Calculated properties

r²SCAN+rVV10 run on CrS3Sn [P21/m] finished: energy above hull = 76 meV/atom, cohesive energy = 4.00 eV/atom, states at Fermi level = 0.07 per eV per atom, unenhanced Sommerfeld coefficient = 0.85 mJ/(mol K²), density = 4.35 g/cm³, formation energy with spin-orbit coupling = -0.711 eV/atom
DFT (r2SCAN) run on Ag5In2Zn2 [P-1] finished: energy above hull = 81 meV/atom, cohesive energy = 2.43 eV/atom, states at Fermi level = 0.25 per eV per atom, unenhanced Sommerfeld coefficient = 5.22 mJ/(mol K²), density = 9.27 g/cm³
DFT (r2SCAN) run on V2Pd4Au3 [C2/m] finished: cohesive energy = 4.19 eV/atom, states at Fermi level = 0.63 per eV per atom, unenhanced Sommerfeld coefficient = 13.41 mJ/(mol K²), density = 13.23 g/cm³, formation energy with spin-orbit coupling = -0.196 eV/atom
r²SCAN+rVV10 run on NaCeZrS4 [Imma] finished: energy above hull = 101 meV/atom, cohesive energy = 5.32 eV/atom, states at Fermi level = 0.31 per eV per atom, unenhanced Sommerfeld coefficient = 5.18 mJ/(mol K²), density = 3.49 g/cm³
DFT (r2SCAN) run on Li3Pd3Zn2 [R3m] finished: energy above hull = 7 meV/atom, cohesive energy = 2.99 eV/atom, states at Fermi level = 0.33 per eV per atom, unenhanced Sommerfeld coefficient = 6.24 mJ/(mol K²), density = 7.20 g/cm³
r²SCAN+U run on Fe2MgO5 [Cmcm] finished: vibrational entropy (50 K) = 4.8 J/(mol K), vibrational entropy (100 K) = 24.8 J/(mol K), vibrational entropy (200 K) = 81.6 J/(mol K), vibrational entropy (298 K) = 135.2 J/(mol K), vibrational entropy (600 K) = 254.4 J/(mol K), vibrational entropy (1000 K) = 351.2 J/(mol K)
DFT (r2SCAN) run on GeO12Pb2Se4 [P21/c] finished: isochoric heat capacity (50 K) = 91 J/(mol K), isochoric heat capacity (100 K) = 180 J/(mol K), isochoric heat capacity (200 K) = 296 J/(mol K), isochoric heat capacity (298 K) = 363 J/(mol K), isochoric heat capacity (600 K) = 437 J/(mol K), isochoric heat capacity (1000 K) = 460 J/(mol K)
r²SCAN, quasi-harmonic to first order, at constant pressure, with the electrons' part, if any run on CaMgO4Si olivine finished: heat capacity at constant pressure at 300 K by r2SCAN = 123.2 J/(mol K) [observed: heat capacity 123 J/(mol K) (298.15 K, evaluated compilation)]
PET-OMAD-S (machine-learned potential) run on As2B2GaSb [I-4m2] finished: lowest optical phonon at the zone centre (negative if imaginary) = 88.85 cm⁻¹, mean linear thermal expansion coefficient at 300 K = 5.086 10⁻⁶/K, mean Grüneisen parameter at 300 K = 0.756, heat capacity at constant pressure at 300 K = 122.34 J/(mol K), entropy at 298.15 K = 145.32 J/(mol K)
r²SCAN, harmonic, at constant volume run on TiMnH4 [P4/mmm] finished: harmonic heat capacity at 298 K by r2SCAN = 59.4 J/(mol K)
DFT (r2SCAN) run on N11Si6Y3 [P4bm] finished: vibrational entropy (50 K) = 12 J/(mol K), vibrational entropy (100 K) = 54 J/(mol K), vibrational entropy (200 K) = 162 J/(mol K), vibrational entropy (298 K) = 268 J/(mol K), vibrational entropy (600 K) = 528 J/(mol K), vibrational entropy (1000 K) = 758 J/(mol K)
PBEsol+DMFT run on Mn2SiTa [Fm-3m] finished: electronic heat capacity coefficient γ = 14.340 mJ/(mol K²)
r²SCAN+rVV10 run on Cu2SbBr6 [C2/m] finished: energy above hull = 51 meV/atom, cohesive energy = 2.69 eV/atom, states at Fermi level = 0.44 per eV per atom, unenhanced Sommerfeld coefficient = 9.27 mJ/(mol K²), density = 4.61 g/cm³, formation energy with spin-orbit coupling = -0.467 eV/atom
PET-MAD, harmonic, on a structure that the potential relaxed and DFT didn't run on Mg3O5Sr2 [Cmcm] finished: ratio of the lowest phonon gap's upper edge to its lower (1 if there is no gap) by a learned potential = 1, zero-point energy by a learned potential = 62.5 meV per atom, vibrational entropy at 298 K by a learned potential = 199 J/(mol K)
DFT (r2SCAN) run on GeHoPt [Pnma] (remark: 4f levels left out) finished: energy above hull = 6 meV/atom, states at Fermi level = 0.38 per eV per atom, unenhanced Sommerfeld coefficient = 2.73 mJ/(mol K²), density = 12.57 g/cm³, formation energy with spin-orbit coupling = -1.227 eV/atom
r²SCAN+rVV10 run on BaPb5S6 [C2/m] finished: isochoric heat capacity (50 K) = 150 J/(mol K), isochoric heat capacity (100 K) = 232 J/(mol K), isochoric heat capacity (200 K) = 278 J/(mol K), isochoric heat capacity (298 K) = 289 J/(mol K), isochoric heat capacity (600 K) = 296 J/(mol K), isochoric heat capacity (1000 K) = 299 J/(mol K)